- CuZn2MnSe4 (space group #121): r2SCAN heat capacity Cv at 50 K 69.6 J/(mol K), heat capacity Cv at 100 K 135.2 J/(mol K), heat capacity Cv at 200 K 178.4 J/(mol K), heat capacity Cv at 298 K 189.6 J/(mol K), heat capacity Cv at 600 K 196.8 J/(mol K), heat capacity Cv at 1000 K 198.4 J/(mol K)
- SrCaMgSbAs (space group #36): r2SCAN+rVV10 heat capacity Cv at 50 K 44.5 J/(mol K), heat capacity Cv at 100 K 86.0 J/(mol K), heat capacity Cv at 200 K 112.0 J/(mol K), heat capacity Cv at 298 K 118.5 J/(mol K), heat capacity Cv at 600 K 123.0 J/(mol K), heat capacity Cv at 1000 K 124.0 J/(mol K)
- Dy3NiAlS7 (space group P63): r2SCAN heat capacity Cv at 50 K 70 J/(mol K), heat capacity Cv at 100 K 158 J/(mol K), heat capacity Cv at 200 K 242 J/(mol K), heat capacity Cv at 298 K 270 J/(mol K), heat capacity Cv at 600 K 292 J/(mol K), heat capacity Cv at 1000 K 296 J/(mol K)
- RbSbO2 (space group C2/c): r2SCAN heat capacity Cv at 50 K 31.6 J/(mol K), heat capacity Cv at 100 K 52.0 J/(mol K), heat capacity Cv at 200 K 74.0 J/(mol K), heat capacity Cv at 298 K 84.8 J/(mol K), heat capacity Cv at 600 K 95.2 J/(mol K), heat capacity Cv at 1000 K 98.0 J/(mol K)
- A-site-ordered perovskite YCu3Fe4O12: r2SCAN+U heat capacity Cv at 50 K 42 J/(mol K), heat capacity Cv at 100 K 138 J/(mol K), heat capacity Cv at 200 K 296 J/(mol K), heat capacity Cv at 298 K 380 J/(mol K), heat capacity Cv at 600 K 464 J/(mol K), heat capacity Cv at 1000 K 486 J/(mol K)
- Hf (space group P63/mmc): r2SCAN heat capacity Cv at 50 K 14.0 J/(mol K), heat capacity Cv at 100 K 21.3 J/(mol K), heat capacity Cv at 200 K 24.0 J/(mol K), heat capacity Cv at 298 K 24.5 J/(mol K), heat capacity Cv at 600 K 24.8 J/(mol K), heat capacity Cv at 1000 K 24.9 J/(mol K) [measured: Hf (α hexagonal): heat capacity = 25.7 J/(mol K)]
- hexagonal Tb(OH)3 (space group P63/m): r2SCAN heat capacity Cv at 50 K 14.0 J/(mol K), heat capacity Cv at 100 K 40.6 J/(mol K), heat capacity Cv at 200 K 84.7 J/(mol K), heat capacity Cv at 298 K 109.2 J/(mol K), heat capacity Cv at 600 K 137.2 J/(mol K), heat capacity Cv at 1000 K 147.7 J/(mol K)
- Mg14NiMnO16 (space group #123): r2SCAN+U heat capacity Cv at 50 K 19 J/(mol K), heat capacity Cv at 100 K 144 J/(mol K), heat capacity Cv at 200 K 442 J/(mol K), heat capacity Cv at 298 K 598 J/(mol K), heat capacity Cv at 600 K 739 J/(mol K), heat capacity Cv at 1000 K 778 J/(mol K)
- MoSbOF9 (space group P21/c): r2SCAN+rVV10 heat capacity Cv at 50 K 65 J/(mol K), heat capacity Cv at 100 K 128 J/(mol K), heat capacity Cv at 200 K 199 J/(mol K), heat capacity Cv at 298 K 235 J/(mol K), heat capacity Cv at 600 K 277 J/(mol K), heat capacity Cv at 1000 K 290 J/(mol K)
- Rb3Fe2S4 (space group #62): r2SCAN+rVV10 heat capacity Cv at 50 K 84.6 J/(mol K), heat capacity Cv at 100 K 145.8 J/(mol K), heat capacity Cv at 200 K 194.4 J/(mol K), heat capacity Cv at 298 K 209.7 J/(mol K), heat capacity Cv at 600 K 220.5 J/(mol K), heat capacity Cv at 1000 K 223.2 J/(mol K)
- ZnIn2GeN4 (space group #121): r2SCAN heat capacity Cv at 50 K 27.2 J/(mol K), heat capacity Cv at 100 K 66.4 J/(mol K), heat capacity Cv at 200 K 117.6 J/(mol K), heat capacity Cv at 298 K 148.8 J/(mol K), heat capacity Cv at 600 K 183.2 J/(mol K), heat capacity Cv at 1000 K 193.6 J/(mol K)
- arsenopyrite-type FeAsSe: r2SCAN heat capacity Cv at 50 K 9.3 J/(mol K), heat capacity Cv at 100 K 34.5 J/(mol K), heat capacity Cv at 200 K 59.7 J/(mol K), heat capacity Cv at 298 K 67.2 J/(mol K), heat capacity Cv at 600 K 72.9 J/(mol K), heat capacity Cv at 1000 K 74.1 J/(mol K)
- SrHgO2 (space group R-3m): r2SCAN heat capacity Cv at 50 K 29.6 J/(mol K), heat capacity Cv at 100 K 52.0 J/(mol K), heat capacity Cv at 200 K 75.2 J/(mol K), heat capacity Cv at 298 K 85.2 J/(mol K), heat capacity Cv at 600 K 95.2 J/(mol K), heat capacity Cv at 1000 K 98.0 J/(mol K)
- SrRhGe3 (space group #107): r2SCAN heat capacity Cv at 50 K 43.5 J/(mol K), heat capacity Cv at 100 K 88.0 J/(mol K), heat capacity Cv at 200 K 113.5 J/(mol K), heat capacity Cv at 298 K 119.5 J/(mol K), heat capacity Cv at 600 K 123.5 J/(mol K), heat capacity Cv at 1000 K 124.0 J/(mol K)
- Ca4Se3S (space group #13): r2SCAN+rVV10 heat capacity Cv at 50 K 50.4 J/(mol K), heat capacity Cv at 100 K 126.4 J/(mol K), heat capacity Cv at 200 K 176.0 J/(mol K), heat capacity Cv at 298 K 188.0 J/(mol K), heat capacity Cv at 600 K 196.8 J/(mol K), heat capacity Cv at 1000 K 198.4 J/(mol K)
- Ba2CaTe3 (space group #164): r2SCAN+rVV10 heat capacity Cv at 50 K 85.2 J/(mol K), heat capacity Cv at 100 K 126.6 J/(mol K), heat capacity Cv at 200 K 143.4 J/(mol K), heat capacity Cv at 298 K 147.0 J/(mol K), heat capacity Cv at 600 K 148.8 J/(mol K), heat capacity Cv at 1000 K 149.4 J/(mol K)
- Ba2CaCu2HgO6 (Hg1212): r2SCAN heat capacity Cv at 50 K 65 J/(mol K), heat capacity Cv at 100 K 142 J/(mol K), heat capacity Cv at 200 K 222 J/(mol K), heat capacity Cv at 298 K 257 J/(mol K), heat capacity Cv at 600 K 287 J/(mol K), heat capacity Cv at 1000 K 295 J/(mol K)
- wurtzite GeSi: r2SCAN heat capacity Cv at 50 K 8.6 J/(mol K), heat capacity Cv at 100 K 20.8 J/(mol K), heat capacity Cv at 200 K 36.4 J/(mol K), heat capacity Cv at 298 K 42.8 J/(mol K), heat capacity Cv at 600 K 48.0 J/(mol K), heat capacity Cv at 1000 K 49.2 J/(mol K)
- Ruddlesden-Popper Sr3Fe2O6: r2SCAN+U heat capacity Cv at 50 K 40 J/(mol K), heat capacity Cv at 100 K 110 J/(mol K), heat capacity Cv at 200 K 192 J/(mol K), heat capacity Cv at 298 K 228 J/(mol K), heat capacity Cv at 600 K 261 J/(mol K), heat capacity Cv at 1000 K 270 J/(mol K)
- NaIO2F2 (space group Cmcm): r2SCAN heat capacity Cv at 50 K 34.2 J/(mol K), heat capacity Cv at 100 K 69.6 J/(mol K), heat capacity Cv at 200 K 106.8 J/(mol K), heat capacity Cv at 298 K 123.6 J/(mol K), heat capacity Cv at 600 K 141.0 J/(mol K), heat capacity Cv at 1000 K 146.4 J/(mol K)
- MnCu7 (space group Fm-3m): r2SCAN heat capacity Cv at 50 K 48.8 J/(mol K), heat capacity Cv at 100 K 125.6 J/(mol K), heat capacity Cv at 200 K 175.2 J/(mol K), heat capacity Cv at 298 K 188.0 J/(mol K), heat capacity Cv at 600 K 196.8 J/(mol K), heat capacity Cv at 1000 K 198.4 J/(mol K)
- Ba2PrRuO6 (space group C2/m): r2SCAN heat capacity Cv at 50 K 56 J/(mol K), heat capacity Cv at 100 K 114 J/(mol K), heat capacity Cv at 200 K 178 J/(mol K), heat capacity Cv at 298 K 208 J/(mol K), heat capacity Cv at 600 K 237 J/(mol K), heat capacity Cv at 1000 K 245 J/(mol K)
- huntite-type DyAl3(BO3)4: r2SCAN heat capacity Cv at 50 K 22 J/(mol K), heat capacity Cv at 100 K 80 J/(mol K), heat capacity Cv at 200 K 206 J/(mol K), heat capacity Cv at 298 K 290 J/(mol K), heat capacity Cv at 600 K 412 J/(mol K), heat capacity Cv at 1000 K 462 J/(mol K)
- CdS (space group #59): r2SCAN+rVV10 heat capacity Cv at 50 K 18.4 J/(mol K), heat capacity Cv at 100 K 31.0 J/(mol K), heat capacity Cv at 200 K 42.8 J/(mol K), heat capacity Cv at 298 K 46.4 J/(mol K), heat capacity Cv at 600 K 49.0 J/(mol K), heat capacity Cv at 1000 K 49.6 J/(mol K) [measured: CdS (P63mc): heat capacity = 47.38 J/(mol K) (300 K, handbook value)]
- HfP2S8 (space group #118): r2SCAN+rVV10 heat capacity Cv at 50 K 56 J/(mol K), heat capacity Cv at 100 K 125 J/(mol K), heat capacity Cv at 200 K 199 J/(mol K), heat capacity Cv at 298 K 232 J/(mol K), heat capacity Cv at 600 K 262 J/(mol K), heat capacity Cv at 1000 K 270 J/(mol K)
- FeAuF6 (space group #148): r2SCAN+U heat capacity Cv at 50 K 36.8 J/(mol K), heat capacity Cv at 100 K 87.2 J/(mol K), heat capacity Cv at 200 K 145.6 J/(mol K), heat capacity Cv at 298 K 170.4 J/(mol K), heat capacity Cv at 600 K 191.2 J/(mol K), heat capacity Cv at 1000 K 196.8 J/(mol K)
- Zn3ScGaO6 (space group R3m): r2SCAN heat capacity Cv at 50 K 30 J/(mol K), heat capacity Cv at 100 K 85 J/(mol K), heat capacity Cv at 200 K 168 J/(mol K), heat capacity Cv at 298 K 213 J/(mol K), heat capacity Cv at 600 K 256 J/(mol K), heat capacity Cv at 1000 K 267 J/(mol K)
- SrTi(BO3)2 (space group R-3): r2SCAN heat capacity Cv at 50 K 24 J/(mol K), heat capacity Cv at 100 K 65 J/(mol K), heat capacity Cv at 200 K 124 J/(mol K), heat capacity Cv at 298 K 159 J/(mol K), heat capacity Cv at 600 K 212 J/(mol K), heat capacity Cv at 1000 K 234 J/(mol K)
- CsVO3 (space group #57): r2SCAN heat capacity Cv at 50 K 36.5 J/(mol K), heat capacity Cv at 100 K 59.0 J/(mol K), heat capacity Cv at 200 K 83.0 J/(mol K), heat capacity Cv at 298 K 96.5 J/(mol K), heat capacity Cv at 600 K 114.0 J/(mol K), heat capacity Cv at 1000 K 120.5 J/(mol K)
- V2P (space group #62): r2SCAN heat capacity Cv at 50 K 6.6 J/(mol K), heat capacity Cv at 100 K 27.6 J/(mol K), heat capacity Cv at 200 K 53.7 J/(mol K), heat capacity Cv at 298 K 63.6 J/(mol K), heat capacity Cv at 600 K 71.7 J/(mol K), heat capacity Cv at 1000 K 73.8 J/(mol K)
- Bi2Cu2O2SeS (space group P4mm): r2SCAN heat capacity Cv at 50 K 75.2 J/(mol K), heat capacity Cv at 100 K 125.6 J/(mol K), heat capacity Cv at 200 K 168.8 J/(mol K), heat capacity Cv at 298 K 183.2 J/(mol K), heat capacity Cv at 600 K 195.2 J/(mol K), heat capacity Cv at 1000 K 197.6 J/(mol K)
- AgZn2AlSe4 (space group #121): r2SCAN heat capacity Cv at 50 K 70.4 J/(mol K), heat capacity Cv at 100 K 130.4 J/(mol K), heat capacity Cv at 200 K 174.4 J/(mol K), heat capacity Cv at 298 K 187.2 J/(mol K), heat capacity Cv at 600 K 196.0 J/(mol K), heat capacity Cv at 1000 K 198.4 J/(mol K)